alpha-titanium in P63/mmc
functional: MEAM (force field)
V/N: 17.4 Å^3/atom
expt.: volume = 17.64 Å³/atom (diffraction)

Li2V(PO4)F2 in C2
functional: r2SCAN+U
calculated density: 3.34 g/cc
energy above the convex hull of competing phases: 11 meV/atom

C14 Laves phase CaCd2
functional: r2SCAN meta-GGA
width of the spectral range with hyperbolic behavior: 0.00 eV
chroma C*: 6
lightness in CIE L*a*b* colour space: 88
a* value: -5
b* component in CIE L*a*b* color space: 4
minimum ħω_p over polarizations: 4.20 eV

Ag4CoScO4 in P2/m
functional: r2SCAN meta-GGA
E_form: -1.29 eV per atom

zinc-blende aluminum monophosphide in F-43m, +1.5% biaxial strain in the (001) plane
functional: DFT (PBE)
hole eff. mass (directional harmonic avg.): 0.337 m0
ΔE vs. the undeformed cell: 3.609 meV/atom
average in-plane normal stress (+ tensile, − compressive): 1.820 GPa

Be2BrF3 in Ima2
functional: r2SCAN meta-GGA
calculated band-gap energy: 6.19 eV

SbCuS2 in P3m1
functional: DFT (PBEsol)
Θ_D (elastic): 299.0 K

Heusler Au2ZrIn in Fm-3m
functional: DFT (PBEsol)
ξ_clean: 1358 nm
twice the first moment of the Eliashberg function α²F(ω): 49 meV²
London magnetic penetration depth of the defect-free crystal: 46 nm
ω_log: 7.1 meV

W in Im-3m
functional: AM05
V/N: 15.6 Å^3/atom
expt.: volume = 15.85 Å³/atom (298 K, diffraction)

blue gold (AuIn2), +1% uniaxial strain along [001], other dimensions held
functional: DFT (PBEsol)
bulk resistivity × MFP, basal plane: 11.37 10⁻¹⁶ Ω m²
bulk resistivity × MFP, c direction: 11.12 10⁻¹⁶ Ω m²
ΔE vs. the undeformed cell: 0.448 meV/atom
uniaxial stress (tension positive): 0.786 GPa

C15 Au2Na
functional: TPSS
DOS within ~0.2 eV of E_F: 0.229 states/eV per atom

copper(I) tetracyanoborate (CuBC4N4) in P-43m
functional: r2SCAN meta-GGA
calculated density: 1.90 g/cc
energy above the convex hull of competing phases: 492 meV/atom
E_coh: 5.76 eV per atom
expt.: density = 1.849 g/cm³ (from X-ray cell)

low-temperature triclinic iridium ditelluride, no spin
functional: r2SCAN+rVV10
calculated density: 10.17 g/cc
E_coh: 4.51 eV per atom
DOS(E_F): 0.293 per eV per atom
expt.: IrTe2 (P-3m1): density = 10.3 g/cm³ (X-ray density)

TiAl in P-3m1, 2 + 2 superlattice
functional: r2SCAN meta-GGA
DOS within ~0.4 eV of E_F: 0.726 states/eV per atom
directionally averaged bare plasma frequency: 4.511 eV
Drude ħω_p (ab-plane component): 5.227 eV
free-carrier plasma energy in the c direction: 2.532 eV
ρ × λ (directional average): 11.15 10⁻¹⁶ Ω m²
bulk resistivity × MFP, basal plane: 8.409 10⁻¹⁶ Ω m²

TiVF6 in P312, transition: Curie
functional: r2SCAN+U fit to orders, mean field
mean-field T_C from exchange constants fitted to the energies of magnetic configurations: 112 K

elemental lead (Pb) in I41/amd
functional: r2SCAN meta-GGA
DOS within ~0.2 eV of E_F: 0.567 states/eV per atom